Computed values

Calculations on Cs2Cu2Se4Ti (P4_2/mcm) (temperature: 300) with Boltzmann equation in PET-MAD, on a structure that the potential relaxed and DFT didn't yield a share of the lattice thermal conductivity that is tunnelling between modes at 300 K by the Boltzmann equation in a learned potential of 10 %, a share of the heat-carrying phonons' scattering that is by four-phonon collisions at 300 K by the Boltzmann equation in a learned potential of 18 % and a free path beyond which half of the heat is carried at 300 K by the Boltzmann equation in a learned potential of 14.7 nm.
Calculations on the Hg3Zn(10-10) surface (P6_3/m) with r2SCAN meta-GGA (remark: perhaps lowered by a distortion) yield a surface energy of 0.32 J/m².
With HSE06 hybrid DFT, we obtain for double perovskite Ba2CaMoO6 a calculated least direct gap of 3.51 eV.
Calculations on As (Im-3m) with r2SCAN+rVV10 yield a density of 6.70 g/cm³, an energy above competing phases of 570 meV/atom, a cohesive energy of 2.49 eV/atom and a states at Fermi level of 0.51 per eV per atom. In experiments on As (R-3m), the cohesive energy is 2.99 eV per atom (0 K). In experiments on As (rhombohedral, R-3m), the density is 5776 kg/m³.
Calculations on BaO4SiSr (P3m1) with r2SCAN meta-GGA yield a density of 4.81 g/cm³ and a cohesive energy of 6.06 eV/atom.
Calculations on MgO (Fm-3m) (+1% biaxial strain in the (111) plane) with PBE+D3(BJ) yield an energy relative to the unstrained cell of 2.210 meV/atom and a mean in-plane stress, positive in tension of 3.783 GPa.
Calculations on vanadia (V2O5) (C2/m) with r2SCAN+rVV10 yield a density of 3.40 g/cm³ and a cohesive energy of 5.89 eV/atom. Experiment gives V2O5 (Pmmn) a cohesive energy of 5.68 eV per atom (atomization enthalpy at 298 K, from measured heats, thermochemical cycle). Experiment gives V2O5 (shcherbinaite, Pmmn) a density of 3.36 g/cm³ (synthetic).
With HSE06 hybrid DFT, we obtain for BCsK2P2 (I4/mmm) a calculated least direct gap of 2.63 eV.
Calculations on AlB3N4 (Cm) with DFT (PBEsol) yield a hole mass (harmonic mean over directions) of 0.944 m_e, a shear modulus (Hill average) of 221.0 GPa, a Young's modulus (Hill average) of 535.2 GPa, a highest zone-centre vibration of the computed cell of 1059 cm⁻¹, an energy of mixing from AlN and BN in the P63mc structure of 290.4 meV/atom and a Poisson's ratio (Hill average) of 0.211.
With HSE06+D3, we obtain for GaN2Sc (R3m) a calculated least direct gap of 3.56 eV and a density of 4.71 g/cm³.
Calculations on GdPdSb (P6_3mc) with r2SCAN meta-GGA yield a density of 9.32 g/cm³, an energy above competing phases of 43 meV/atom, a cohesive energy of 4.71 eV/atom and a states at Fermi level of 0.10 per eV per atom.
Calculations on CsGaSe2 (C2/c) with r2SCAN, averaged at 300 K yield a mean hole mass of 2.13 mₑ.
Calculations on LaNi4Si4 (Cmcm) with r2SCAN meta-GGA yield a formation energy of -0.62 eV per atom.
Calculations on F4LiNa3 (Pm-3m) with DFT (PBEsol) yield a shear modulus (Hill average) of 35.07 GPa, a Young's modulus (Hill average) of 86.39 GPa, a highest zone-centre vibration of the computed cell of 336.8 cm⁻¹, a Poisson's ratio (Hill average) of 0.232, a longitudinal speed of sound in a polycrystal of 6.056 km/s and a transverse speed of sound in a polycrystal of 3.578 km/s.
With a Pourbaix diagram (r2SCAN, with tabulated energies of ions and oxides), we obtain for Hf2Ti5Al13 (Pmmm) (pH: 7) a driving force to decompose in water at pH 7 and 1.23 V of 8.33 eV per atom, a share of its atoms other than O and H that dissolve or leave as gas at pH 7 and 1.23 V of 0.0 % and a volume of the solids with oxygen that it turns into at pH 7 and 1.23 V, over its own of 2.6.
With r2SCAN+rVV10, we obtain for Br6Ti2V (Pnn2) a formation energy of -1.28 eV per atom.
Calculations on Cs3CuFeO4 (C2/c) with r2SCAN meta-GGA yield a volume of 20.7 Å³ per atom.
With r2SCAN meta-GGA, we obtain for BeLuTcZr (P4mm) a magnetic moment of 0.00 μB per atom.
Calculations on CaH4I2Si2 (C2/m) with r2SCAN+rVV10 yield a magnetic moment of 0.00 μB per atom.
Calculations on Zr6Pd2Pt (I4/mcm) with r2SCAN meta-GGA yield a density of 8.72 g/cm³, an energy above competing phases of 7 meV/atom, a cohesive energy of 5.93 eV/atom and a states at Fermi level of 1.04 per eV per atom.
With r2SCAN meta-GGA, we obtain for KRuS2 (I-42d) a calculated band gap of 0.00 eV.
With PBEsol+DMFT at 600 K, paramagnetic, we obtain for CrO6Ra2W (I4/mmm) (double counting: following, kelvin: 600) a paramagnet's gap by DMFT of 2.2 eV, a paramagnet's largest lasting local moment along one axis by DMFT of 3.9 μB and a largest instantaneous local moment along one axis by DMFT of 3.92 μB.
Calculations on iron mononitride (FeN) (P6_3mc) with r2SCAN meta-GGA yield a volume of 11.1 Å³ per atom. When FeN (F-43m) is measured, the volume is 9.99 Å³/atom (diffraction).
Calculations on C15 CaPt2 (Fd-3m) with r2SCAN meta-GGA yield a phonon-limited resistivity at 300 K of 24.8 μΩ cm.